First-principles data

TlSe-type In0.5Ga0.5Se in No. 140, (100)-oriented surface, 4.0 Å thick layer by HSE06 → calculated energy gap 0.4 eV
BaLaAu2As2 in P-3m1, on the lattice of BaLaNi2As2 by PBEsol → calculated energy gap 0.0 eV
BeCdGe2P4 in No. 82 by HSE06 → calculated energy gap 1.7 eV
MgZn4Se5 in I-4m2 by r²SCAN → calculated energy gap 2.1 eV
Bi2TcO5 in P4/ncc by HSE06 → calculated energy gap 1.7 eV
AgAl5Se4S4 in No. 216 by HSE06 → calculated energy gap 2.6 eV
GaAlInB2N5 in No. 8, ε_biax = -1.6% in the (001) plane by GW (G0W0 from r²SCAN) → calculated energy gap 3.3 eV
In2AlBN4 in No. 6 by LDA → calculated energy gap 1.1 eV
C6H11NO5 in No. 1, uniaxially strained by +1.5% along [010], zero transverse strain by HSE06+D3(BJ) → calculated energy gap 6.6 eV
double perovskite Ba2CoMoO6 by GW (G0W0 from r²SCAN) → calculated energy gap 1.7 eV
HgMoO4 in I41/a by HSE06 → calculated energy gap 2.9 eV
Pr2MoTe4O14 in No. 2 by HSE06 (remark: 4f levels left out) → calculated energy gap 4.4 eV
Cs2Hg3I8 in Cm by vdW-DF-cx → calculated energy gap 1.6 eV
Zn3Te2Se in Immm by HSE06 → calculated energy gap 0.0 eV
Hf2Sn3S10 in No. 164 by r²SCAN+D3(BJ) → calculated energy gap 1.5 eV
CaCu2Se2 in No. 164 by HSE06 → calculated energy gap 1.9 eV
ruthenium monoboride (RuB) in No. 194 by r²SCAN → calculated energy gap 0.0 eV
Sr3InO in No. 221, ε_biax = -2% in the (001) plane by BEEF-vdW → calculated energy gap 0.0 eV
magnesium germanide (Mg2Ge) in No. 189, (10-10)-oriented surface, 18.5 Å thick layer by HSE12 → calculated energy gap 0.0 eV; vs measured: bulk Mg2Ge (CaF2 type, Fm-3m): band gap = 0.57 eV (indirect, optical)
RbAu in Fm-3m, on the lattice of CsAu by ωB97X → calculated energy gap 6.3 eV
silica (SiO2) in No. 5, +1.5% [100] uniaxial strain by EV93 → calculated energy gap 5.7 eV; vs measured: unstrained SiO2 (phase not stated): band gap = 9.0 eV (indirect)
CrCo4 in I4/m, (001) surface, 3.4 Å film by PBEsol+DMFT → calculated energy gap 0.0 eV
WTi2Al3 in Amm2, +2.4% uniaxial strain along [001], other dimensions held by PBEsol → calculated energy gap 0.0 eV
ordered K0.5Rb0.5Co2Se2 in No. 65 by HSE12s → calculated energy gap 0.0 eV
LiBaScBr6 in No. 163 by HSE06 → calculated energy gap 4.7 eV
YSeO3F in No. 11, uniaxially strained by +1.5% along [100], zero transverse strain by SCAN0 → calculated energy gap 6.5 eV
As2TeS2 in No. 166 by HSE06 → calculated energy gap 1.0 eV
ordered Cd0.5Zn0.5Se in No. 115 by r²SCAN → calculated energy gap 1.3 eV; vs measured: Cd0.5Zn0.5Se (alloy, F-43m): band gap = 2.1 eV (experimental value quoted from Adachi's 2009 compilation)
MgLaSc2Pd4 in No. 166, (11-20)-oriented surface, 11.4 Å thick layer by HSE06 → calculated energy gap 0.0 eV
NaLa6OsI12 in No. 148 by HSE06 → calculated energy gap 1.1 eV
AmOF in R-3m by HSE06 → calculated energy gap 3.5 eV
RbZnRhF6 in No. 74 by HSE06 → calculated energy gap 3.7 eV